Calculated properties

compound, space group, system, functional, remark, result, measured
Ca6STeSe4, "C2/m, no. 12", -, SOGGA11, -, hole conductivity effective mass (directional harmonic mean) 0.411 m₀, -
NaBaPbNbO6, F-43m, -, rev-vdW-DF2, doubtful, hole conductivity effective mass (directional harmonic mean) 1.502 m₀, -
Hf2CN4, "P-3m1, no. 164", "+3% biaxial strain in the (0001) plane, other dimensions held", SCAN+rVV10, -, hole conductivity effective mass (directional harmonic mean) 1.037 m₀; E_strained − E_unstrained 25.05 meV atom⁻¹; average in-plane stress (σ_xx + σ_yy)/2 (tensile > 0) 10.86 GPa, -
GaAl2As2Bi, "I-4m2, no. 119", -, HLE17, -, hole conductivity effective mass (directional harmonic mean) 0.080 m₀, -
Ga2Al5As7, "R3m, no. 160", -, PBEsol, -, hole conductivity effective mass (directional harmonic mean) 0.198 m₀, -
SbInSe3, "R3c, no. 161", -, r²SCAN, -, hole conductivity effective mass (directional harmonic mean) 0.713 m₀; c11 44.31 GPa; c12 30.36 GPa; c13 12.52 GPa; c33 36.44 GPa, -
W2MoSe6, P-6m2, -1.5% biaxial strain in the (0001) plane, GFN1-xTB (tight binding), doubtful: it relaxed to a cell whose proportions differ from the given one's by over 8%, hole conductivity effective mass (directional harmonic mean) 0.888 m₀; E_strained − E_unstrained 5.086 meV atom⁻¹; average in-plane stress (σ_xx + σ_yy)/2 (tensile > 0) -2.836 GPa, -
Nb2MoO8, "Cm, no. 8", -, PBEsol+U, -, hole conductivity effective mass (directional harmonic mean) 1.999 m₀, -
NaAg2BiCl6, "R3, no. 146", -, TM, doubtful, hole conductivity effective mass (directional harmonic mean) 1.877 m₀, -
KLaSe2, "P-3m1, no. 164", -, LDA, -, hole conductivity effective mass (directional harmonic mean) 0.621 m₀, -
Ca3In2O6, "I4/mmm, no. 139", -, LAK, -, hole conductivity effective mass (directional harmonic mean) 0.950 m₀, -
Ba2MoWO8, "P2/c, no. 13", 2 + 2 superlattice, PBEsol, doubtful, hole conductivity effective mass (directional harmonic mean) 3.018 m₀, -
B4SbAsP2, Pm, -, r²SCAN, -, hole conductivity effective mass (directional harmonic mean) 0.323 m₀, -
ZnHfO3, "R3c, no. 161", -, PBEsol, -, hole conductivity effective mass (directional harmonic mean) 2.508 m₀; Voigt–Reuss–Hill shear modulus 76.69 GPa; Young's modulus (Voigt–Reuss–Hill average) 201.5 GPa; c11 303.2 GPa; c12 147.4 GPa, -
In2O3 (indium sesquioxide), "C2/m, no. 12", at 4 GPa, PBEsol, -, hole conductivity effective mass (directional harmonic mean) 1.175 m₀, -
CClN, "R3m, no. 160", -, r2SCAN+D3(BJ), -, hole conductivity effective mass (directional harmonic mean) 1.812 m₀, -
MgGeN2 (magnesium germanium nitride), "R3m, no. 160", -, PBEsol, doubtful: the gap is so narrow that the bands may be inverted, hole conductivity effective mass (directional harmonic mean) 0.304 m₀, -
SrSc2HfO6, "R-3, no. 148", -, PBEsol, doubtful, hole conductivity effective mass (directional harmonic mean) 1.097 m₀, -
InAl5P2As4, "P3m1, no. 156", -, LDA, -, hole conductivity effective mass (directional harmonic mean) 0.264 m₀, -
MnO2 (manganese(IV) oxide), "I4/m, no. 87", -, r²SCAN, not the ground state, hole conductivity effective mass (directional harmonic mean) 3.173 m₀; largest local magnetic moment (spin contribution) 2.879 μB, MnO2 (P42/mnm): ordered moment = 2.34 μB (for Mn)
Mg3BN3 (magnesium boronitride), "P4/mmm, no. 123", -, MS0, doubtful, hole conductivity effective mass (directional harmonic mean) 1.035 m₀, -
GeSn2Zn3O6, "P4mm, no. 99", at 1 GPa, LDA, doubtful, hole conductivity effective mass (directional harmonic mean) 0.980 m₀, -
In2BrCl, "P4/mmm, no. 123", 1 + 1 superlattice, PBEsol, -, hole conductivity effective mass (directional harmonic mean) 0.222 m₀; Voigt–Reuss–Hill shear modulus 5.76 GPa; Young's modulus (Voigt–Reuss–Hill average) 15.90 GPa; Poisson's ratio ν_H in the Hill approximation 0.379, -
CsFeF6, "R-3, no. 148", -, WC, doubtful, hole conductivity effective mass (directional harmonic mean) 7.871 m₀, -